First-principles data

1. antiperovskite ZnCNi3: SevenNet-0 (machine-learned potential) volume 10.7 Å³ per atom
2. chalcopyrite CuGaS2: r2SCANh magnetic moment 0.00 μB per atom
3. BaCu2SnSe4 (space group Ama2): the Wannier-Mott model (on r2SCAN's masses and permittivity) radius of the exciton by the Wannier-Mott model 32.1 Å, binding energy of the exciton by the Wannier-Mott model 0.026 eV
4. LaTc2Si2 (space group I4/mmm): r²SCAN (remark: the magnetic order is undecided) largest atomic moment 0.38 μB, magnetisation 0.00 T, size of the spin polarisation at Fermi level 0.0 %, lead of parallel spins over the best other order -1.7 meV per magnetic atom
5. orthorhombic Bi2S3: r2SCAN+rVV10 density 6.81 g/cm³, energy above competing phases -83 meV/atom, cohesive energy 3.32 eV/atom; vs experiment: density 6.82 g/cm³, cohesive energy 1393.7 kJ/mol (298.15 K, enthalpy of atomisation at 298 K)
6. CdFeF4 (space group P2/c): r2SCAN+U density 5.40 g/cm³
7. 8H-SiC (space group P63mc), started as P63mc (form 2): GGA-PBEsol (remark: doubtful: the k-mesh, or the interpolation on it, may be too coarse) mean lattice thermal conductivity at 300 K 343.4 W/(m K), lattice thermal conductivity along the c axis at 300 K 253.3 W/(m K), mean lattice thermal conductivity at 300 K with a single isotope of each element 389.0 W/(m K); vs experiment: SiC (4H, P63mc): thermal conductivity 345 W/(m K) (single crystal, along c, 300 K, semi-insulating); SiC (hexagonal (4H/6H)): thermal conductivity 500 W/(m K)
8. Mn3Mo3O8 (space group C2/m): r2SCAN+U formation energy -1.99 eV per atom
9. SrI2 (space group Fm-3m): r2SCAN+rVV10 volume 42.2 Å³ per atom; vs experiment: SrI2 (Pbca): volume 41.45 Å³/atom (diffraction)
10. half-Heusler YPtSb, under an applied pressure of 1.5 GPa: PET-OMAD-S (machine-learned potential) volume 22.9 Å³ per atom; vs experiment: YPtSb (F-43m) at ambient pressure: volume 23.05 Å³/atom (diffraction)
11. K3NpF8 (space group I4/mmm): r²SCAN (remark: the magnetic order is undecided) magnetic moment 0.17 μB per atom
12. WTcSb (space group F-43m): r²SCAN magnetic moment 0.00 μB per atom
13. In4P3Sb (space group I-42m): PET-OMAD-S (machine-learned potential) elastic constant C44 37.11 GPa, Poisson's ratio (Hill average) 0.291, Vickers hardness (empirical estimate) 4.188 GPa, longitudinal speed of sound in a polycrystal 4.293 km/s, transverse speed of sound in a polycrystal 2.331 km/s, elastic Debye temperature 256.8 K
14. HfSiC2 (space group P3m1): WC hole mass (harmonic mean over directions) 0.890 m_e
15. CaMnO2 (space group P4_2/mmc): r2SCAN+U density 4.28 g/cm³, energy above competing phases 19 meV/atom
16. matlockite (PbClF) (space group P4/nmm): r2SCAN, of the electrons alone birefringence 0.123, refractive index 2.083; vs experiment: refractive index 2.1 (matlockite, at 589 nm)
17. Cs2Nb2OSe5 (space group P2_1): r2SCAN+rVV10 magnetic moment 0.00 μB per atom
18. Mg2Zr3Bi3 (space group P6_3/mcm): GGA-PBE density 8.03 g/cm³, energy above competing phases 174 meV/atom, cohesive energy 3.77 eV/atom, states at Fermi level 0.85 per eV per atom
19. ScAl2N3 (space group I-4m2): GGA-PBEsol (remark: doubtful) electron effective mass 0.46 electron masses
20. ZnCoTe2O6 (space group P2_1): r2SCAN+U formation energy -1.30 eV per atom
21. AuGaO2 (space group P4mm): LDA density of states within about 0.2 eV of the Fermi level 0.404 states/eV per atom
22. MgCdO2 (space group P4/mmm): GGA-PBE theoretical band gap 0.35 eV
23. rock-salt KCl: HSE06@PBE theoretical band gap 6.55 eV; vs experiment: band gap 8.4 eV (direct)
24. Ti2Mg (space group P63/mmc), on the lattice of Ti2Ga: LDA density of states within about 0.2 eV of the Fermi level 1.725 states/eV per atom